First-principles data

Na2Sn2O3 (space group I213, #199) / r²SCAN+rVV10 / cell volume per atom 16.1 Å3/atom
Ba center in Al24Ga12N36 / VASP (PBE) / transition level referenced to the VBM 1.039 eV / log10 of the capture coefficient for holes -13.0 cm³/s / peak temperature in the DLTS spectrum 733 K / radiative Cn 0.377 10⁻¹³ cm³/s
half-Heusler NbCoSb (space group F-43m) / PET-OMAD-S (machine-learned potential) / G_Hill 47.10 GPa / isotropic Young's modulus in the Voigt–Reuss–Hill (VRH) scheme 128.2 GPa / elastic constant C11 245.3 GPa / elastic constant C12 108.8 GPa / elastic constant C44 36.60 GPa / Poisson's ratio (Voigt–Reuss–Hill average) 0.361
Mg2HgSSe2 (space group I-4m2, #119) / PBEsol+D3 / computed energy gap 1.27 eV
HfZrSe2Te2 (space group P2/m, #10), freestanding sheet, 1 layer / r²SCAN+D3(BJ) / cleavage energy 0.34 J m⁻²
PtNi3 (space group R-3m, #166), spins ferromagnetic / PBEsol / total magnetic moment per atom 0.57 μ_B/atom [measured: Ni0.75Pt0.25 (alloy): saturation moment per atom 0.44 μB]
CsFeOSe (space group C2/m, #12) / r2SCAN / density ρ 4.23 g/cm³ / energy relative to the most stable decomposition products 47 meV per atom / atomization energy per atom 4.02 eV/atom
aluminum arsenide, at 1 GPa / r2SCAN / reciprocal of the direction-averaged inverse hole effective mass 0.270 mₑ
MoAlB MAB phase (space group Cmcm, #63) / PBE / density ρ 6.32 g/cm³ / atomization energy per atom 5.78 eV/atom / D(EF) 0.23 per eV per atom [measured: density 6.373 g/cm³]
cobalt diphosphide (space group P21/c, #14) / Slack's formula on r²SCAN's elastic constants / lattice thermal conductivity at 300 K from the Slack model 46.8 W/(m K)
LiMn2BO4 (space group Pc) / r2SCAN / density ρ 4.04 g/cm³ / energy relative to the most stable decomposition products 35 meV per atom / atomization energy per atom 5.40 eV/atom
LaBi2O4Cl (space group P4/mmm, #123) / WC / computed direct gap Eg,dir 1.499 eV [measured: LaBi2O4Cl (P21/c): band gap 2.79 eV (powder, optical absorption edge)]
Hf2Ga (space group I4/mcm) / LDA / D(E) averaged from about 0.2 eV below to about 0.2 eV above EF 0.899 states/eV per atom
CdZn3S2Se2 (space group P3m1, #156), at 4 GPa / PBE (remark: doubtful) / mean electronic dielectric constant ε∞ 6.729
TlLaSnCl6 (space group P3, #143) / r²SCAN+rVV10 / formation energy from the elements -1.96 eV/atom
LiSrP (space group Pnma, #62) / an optimally tuned hybrid (PBE-based) / optimally tuned short-range exact-exchange fraction 26.8 % / spread of the Wannier function used for tuning 3.26 Å²
MgIrSn4 (space group P4/nbm, #125) / r2SCAN / total magnetic moment per atom 0.00 μ_B/atom
BiMnS2I (space group R3m) / r²SCAN+rVV10 / cell volume per atom 26.2 Å3/atom
B20 PdAl / r2SCAN / D(E) averaged from about 0.2 eV below to about 0.2 eV above EF 0.233 states/eV per atom
Th3B2C3 (space group P2/m, #10) / r²SCAN+rVV10, from the Fermi surface / ⟨ħω_p⟩ 3.53 eV
KBa2NPo (space group P4/mmm) / r²SCAN+rVV10 / cell volume per atom 32.4 Å3/atom
cristobalite-type BPO4 (space group I-4), +1.5% biaxial strain in the (110) plane / MACE-MPA-0 (machine-learned potential) / strain energy 2.515 meV per atom / mean in-plane stress (negative in compression) 2.382 GPa
FePdAs (space group P-62m, #189) / RPBE / D(E) averaged from about 0.2 eV below to about 0.2 eV above EF 1.035 states/eV per atom / degree of spin polarisation around EF -52.21 % / highest spin moment of any atom 2.741 μ_B
Mg4H5F3 (space group Imm2, #44) / PBEsol / avg. distance from H to its 3 NNs 1.951 angstrom
P-doped ZnTe (10^18.3 cm⁻³) grown at 625 °C with an anion share of 0.4 / our DFT code (r²SCAN) (remark: in holes, at the solubility limit) / log10 of the doping limit per cubic centimeter 19.70
rhombohedral NdOF (space group R-3m) / PBE / shear modulus μ 56 GPa / elastic modulus 144 GPa
Nb4NiSn2Si (space group I4/mcm, #140) / r²SCAN, from the Fermi surface / ⟨ħω_p⟩ 1.86 eV
L12 Zr3Al / PBEsol / D(E) averaged from about 0.2 eV below to about 0.2 eV above EF 0.727 states/eV per atom / ⟨vF⟩ 3.210 10⁵ m/s
Dion–Jacobson KSr2Nb3O10 / r2SCAN (remark: without LO-TO splitting) / maximum zone-center phonon frequency (no LO-TO splitting) 945 cm⁻¹
Pb3Ga4O6(PO4)2 (space group P321, #150) / r2SCAN / total magnetic moment per atom 0.00 μ_B/atom
SnSb2Se2Te2 (space group R3m), sheet, 2 layers / LDA / cleavage energy 0.38 J m⁻²
Zr4C3H (space group R-3m) / r2SCAN / formation energy from the elements -0.88 eV/atom